Computed values

- 4H-silicon carbide (SiC), at 7.5 GPa: PBEsol lowest optical phonon at the zone centre (negative if imaginary) 188.1 cm⁻¹, mean linear thermal expansion coefficient at 300 K 1.849 10⁻⁶/K, thermal expansion coefficient across the c axis at 300 K 1.812 10⁻⁶/K, thermal expansion coefficient along the c axis at 300 K 1.923 10⁻⁶/K, mean Grüneisen parameter at 300 K 0.637, heat capacity at constant pressure at 300 K 26.40 J/(mol K); vs measured: SiC (4H, P63mc) at ambient pressure: linear thermal expansion coefficient = 4 10⁻⁶/K, linear thermal expansion coefficient = 4.2 10⁻⁶/K (in the basal plane), linear thermal expansion coefficient = 4.68 10⁻⁶/K (along c), heat capacity = 27.6 J/(mol K) (298 K); SiC (phase not stated) at ambient pressure: Grüneisen parameter = 0.76 (300 K)
- HgCdSeTe in #24: r2SCAN lowest optical phonon at the zone centre (negative if imaginary) 17.44 cm⁻¹, mean linear thermal expansion coefficient at 300 K 4.082 10⁻⁶/K, mean Grüneisen parameter at 300 K 0.439, heat capacity at constant pressure at 300 K 97.52 J/(mol K), entropy at 298.15 K 198.12 J/(mol K)
- Zr4CN3 in Cmmm: PBEsol lowest optical phonon at the zone centre (negative if imaginary) 149.9 cm⁻¹, mean linear thermal expansion coefficient at 300 K 5.943 10⁻⁶/K, mean Grüneisen parameter at 300 K 1.726, heat capacity at constant pressure at 300 K 157.44 J/(mol K), entropy at 298.15 K 142.72 J/(mol K)
- YInSSe in #160: PBEsol lowest optical phonon at the zone centre (negative if imaginary) 50.77 cm⁻¹, mean linear thermal expansion coefficient at 300 K 15.13 10⁻⁶/K, mean Grüneisen parameter at 300 K 1.147, heat capacity at constant pressure at 300 K 97.20 J/(mol K), entropy at 298.15 K 166.76 J/(mol K)
- In<sub>2</sub>Al<sub>2</sub>PSb<sub>3</sub> in #115: r2SCAN lowest optical phonon at the zone centre (negative if imaginary) 49.12 cm⁻¹, mean linear thermal expansion coefficient at 300 K 5.176 10⁻⁶/K, mean Grüneisen parameter at 300 K 0.664, heat capacity at constant pressure at 300 K 185.44 J/(mol K), entropy at 298.15 K 279.84 J/(mol K)
- PtAg in #187: r2SCAN lowest optical phonon at the zone centre (negative if imaginary) 60.10 cm⁻¹, mean linear thermal expansion coefficient at 300 K 12.10 10⁻⁶/K, thermal expansion coefficient across the c axis at 300 K 10.20 10⁻⁶/K, thermal expansion coefficient along the c axis at 300 K 15.88 10⁻⁶/K, mean Grüneisen parameter at 300 K 2.581, heat capacity at constant pressure at 300 K 50.36 J/(mol K)
- gallium antimonide (GaSb) in #166: r2SCAN lowest optical phonon at the zone centre (negative if imaginary) 35.99 cm⁻¹, mean linear thermal expansion coefficient at 300 K 7.737 10⁻⁶/K, thermal expansion coefficient across the c axis at 300 K 8.342 10⁻⁶/K, thermal expansion coefficient along the c axis at 300 K 6.526 10⁻⁶/K, mean Grüneisen parameter at 300 K 0.875, heat capacity at constant pressure at 300 K 47.94 J/(mol K); vs measured: GaSb (F-43m): Grüneisen parameter = 0.75 (high-temperature value, thermal expansion), heat capacity = 47.61 J/(mol K); GaSb (cubic, F-43m): linear thermal expansion coefficient = 6.1 10⁻⁶/K (single crystal, 300 K); GaSb (zincblende, F-43m): linear thermal expansion coefficient = 6.9 10⁻⁶/K (300 K)
- SOD-magnesium oxide (MgO): PET-OMAD-S (machine-learned potential) lowest optical phonon at the zone centre (negative if imaginary) 174.7 cm⁻¹, mean linear thermal expansion coefficient at 300 K 4.931 10⁻⁶/K, mean Grüneisen parameter at 300 K 0.684, heat capacity at constant pressure at 300 K 36.90 J/(mol K), entropy at 298.15 K 31.38 J/(mol K); vs measured: MgO (Fm-3m): linear thermal expansion coefficient = 13.5 10⁻⁶/K (mean value); MgO (periclase): standard entropy = 6.44 cal/(mol K) (298 K, macrocrystalline); MgO (phase not stated): heat capacity = 37.2 J/(mol K) (298 K, fused, 99.9% pure); MgO (rock salt, Fm-3m): Grüneisen parameter = 1.523 (293 K)
- tantalum (Ta) in #223: PBEsol lowest optical phonon at the zone centre (negative if imaginary) 32.57 cm⁻¹, mean linear thermal expansion coefficient at 300 K 5.405 10⁻⁶/K, mean Grüneisen parameter at 300 K 1.465, heat capacity at constant pressure at 300 K 25.13 J/(mol K), entropy at 298.15 K 41.81 J/(mol K); vs measured: Ta (Im-3m): Grüneisen parameter = 1.75 (from cV/beta extrapolated to 0 K), heat capacity = 25.4 J/(mol K) (298.15 K, evaluated compilation), standard entropy = 41.55 J/(mol K) (298 K); Ta (bcc, Im-3m): linear thermal expansion coefficient = 6.55 10⁻⁶/K (273 to 373 K)
- Sc3Te in Cmcm: r2SCAN lowest optical phonon at the zone centre (negative if imaginary) 81.97 cm⁻¹, mean linear thermal expansion coefficient at 300 K 12.25 10⁻⁶/K, mean Grüneisen parameter at 300 K 1.488, heat capacity at constant pressure at 300 K 99.00 J/(mol K), entropy at 298.15 K 137.76 J/(mol K)
- TaV<sub>2</sub>N<sub>3</sub> in #155: PBEsol lowest optical phonon at the zone centre (negative if imaginary) 296.4 cm⁻¹, mean linear thermal expansion coefficient at 300 K 4.508 10⁻⁶/K, thermal expansion coefficient across the c axis at 300 K 4.857 10⁻⁶/K, thermal expansion coefficient along the c axis at 300 K 3.810 10⁻⁶/K, mean Grüneisen parameter at 300 K 1.528, heat capacity at constant pressure at 300 K 104.70 J/(mol K)
- copper gallium sulfide (CuGaS2) in #9: PET-OMAD-S (machine-learned potential) lowest optical phonon at the zone centre (negative if imaginary) 79.04 cm⁻¹, mean linear thermal expansion coefficient at 300 K 7.994 10⁻⁶/K, mean Grüneisen parameter at 300 K 0.981, heat capacity at constant pressure at 300 K 90.40 J/(mol K), entropy at 298.15 K 119.16 J/(mol K); vs measured: CuGaS2 (I-42d): heat capacity = 89.2 J/(mol K) (single crystal); CuGaS2 (chalcopyrite, I-42d): linear thermal expansion coefficient = 8 10⁻⁶/K (295 K, X-ray diffraction)
- WC-type niobium nitride (NbN) in #187, at 7.5 GPa: r2SCAN lowest optical phonon at the zone centre (negative if imaginary) 539.3 cm⁻¹, mean linear thermal expansion coefficient at 300 K 3.752 10⁻⁶/K, thermal expansion coefficient across the c axis at 300 K 3.917 10⁻⁶/K, thermal expansion coefficient along the c axis at 300 K 3.423 10⁻⁶/K, mean Grüneisen parameter at 300 K 1.459, heat capacity at constant pressure at 300 K 35.98 J/(mol K); vs measured: NbN (cubic, Fm-3m) at ambient pressure: linear thermal expansion coefficient = 10.1 10⁻⁶/K (293 to 1273 K); NbN (phase not stated) at ambient pressure: linear thermal expansion coefficient = 10.1 10⁻⁶/K (293 to 543 K), heat capacity = 10.41 cal/(mol K) (293 K)
- beta-tellurium trioxide (TeO3), at 4 GPa: PBEsol lowest optical phonon at the zone centre (negative if imaginary) 200.5 cm⁻¹, mean linear thermal expansion coefficient at 300 K 6.981 10⁻⁶/K, thermal expansion coefficient across the c axis at 300 K 7.620 10⁻⁶/K, thermal expansion coefficient along the c axis at 300 K 5.703 10⁻⁶/K, mean Grüneisen parameter at 300 K 0.888, heat capacity at constant pressure at 300 K 72.04 J/(mol K)
- MgCd<sub>2</sub>S<sub>2</sub>Se in #44: PET-OMAD-S (machine-learned potential) lowest optical phonon at the zone centre (negative if imaginary) 48.29 cm⁻¹, mean linear thermal expansion coefficient at 300 K 3.292 10⁻⁶/K, mean Grüneisen parameter at 300 K 0.358, heat capacity at constant pressure at 300 K 138.90 J/(mol K), entropy at 298.15 K 215.82 J/(mol K)
- chalcopyrite copper gallium diselenide (CuGaSe2): PET-OMAD-S (machine-learned potential) lowest optical phonon at the zone centre (negative if imaginary) 59.91 cm⁻¹, mean linear thermal expansion coefficient at 300 K 8.086 10⁻⁶/K, mean Grüneisen parameter at 300 K 0.888, heat capacity at constant pressure at 300 K 95.20 J/(mol K), entropy at 298.15 K 147.56 J/(mol K); vs measured: linear thermal expansion coefficient = 5 10⁻⁶/K (chalcopyrite, along c)
- MgCdO<sub>2</sub> in #122: PET-OMAD-S (machine-learned potential) lowest optical phonon at the zone centre (negative if imaginary) 94.63 cm⁻¹, mean linear thermal expansion coefficient at 300 K 2.408 10⁻⁶/K, mean Grüneisen parameter at 300 K 0.333, heat capacity at constant pressure at 300 K 79.80 J/(mol K), entropy at 298.15 K 90.20 J/(mol K)
- ZrAl2Ge in I4/mmm: PET-OMAD-S (machine-learned potential) lowest optical phonon at the zone centre (negative if imaginary) 101.9 cm⁻¹, mean linear thermal expansion coefficient at 300 K 16.90 10⁻⁶/K, thermal expansion coefficient across the c axis at 300 K 13.37 10⁻⁶/K, thermal expansion coefficient along the c axis at 300 K 23.95 10⁻⁶/K, mean Grüneisen parameter at 300 K 2.361, heat capacity at constant pressure at 300 K 95.08 J/(mol K)
- InGaPAs in #17: PBEsol lowest optical phonon at the zone centre (negative if imaginary) 57.51 cm⁻¹, mean linear thermal expansion coefficient at 300 K 4.926 10⁻⁶/K, mean Grüneisen parameter at 300 K 0.629, heat capacity at constant pressure at 300 K 92.04 J/(mol K), entropy at 298.15 K 132.12 J/(mol K)
- MgRh2Ga in Fm-3m: r2SCAN lowest optical phonon at the zone centre (negative if imaginary) 190.2 cm⁻¹, mean linear thermal expansion coefficient at 300 K 10.05 10⁻⁶/K, mean Grüneisen parameter at 300 K 1.920, heat capacity at constant pressure at 300 K 94.00 J/(mol K), entropy at 298.15 K 116.64 J/(mol K)
- AuAgSe<sub>4</sub> in #13: PET-OMAD-S (machine-learned potential) lowest optical phonon at the zone centre (negative if imaginary) 52.89 cm⁻¹, mean linear thermal expansion coefficient at 300 K 17.78 10⁻⁶/K, mean Grüneisen parameter at 300 K 1.208, heat capacity at constant pressure at 300 K 146.88 J/(mol K), entropy at 298.15 K 247.32 J/(mol K)
- Sr2PtPd in Fm-3m: r2SCAN lowest optical phonon at the zone centre (negative if imaginary) 57.84 cm⁻¹, mean linear thermal expansion coefficient at 300 K 17.11 10⁻⁶/K, mean Grüneisen parameter at 300 K 1.734, heat capacity at constant pressure at 300 K 101.24 J/(mol K), entropy at 298.15 K 198.68 J/(mol K)
- Na<sub>2</sub>CdPb in #216: PET-OMAD-S (machine-learned potential) lowest optical phonon at the zone centre (negative if imaginary) 75.31 cm⁻¹, mean linear thermal expansion coefficient at 300 K 39.25 10⁻⁶/K, mean Grüneisen parameter at 300 K 1.858, heat capacity at constant pressure at 300 K 103.92 J/(mol K), entropy at 298.15 K 191.12 J/(mol K)
- Ga<sub>2</sub>AlPSb<sub>2</sub> in #44: PET-OMAD-S (machine-learned potential) lowest optical phonon at the zone centre (negative if imaginary) 51.48 cm⁻¹, mean linear thermal expansion coefficient at 300 K 4.401 10⁻⁶/K, mean Grüneisen parameter at 300 K 0.511, heat capacity at constant pressure at 300 K 138.12 J/(mol K), entropy at 298.15 K 202.68 J/(mol K)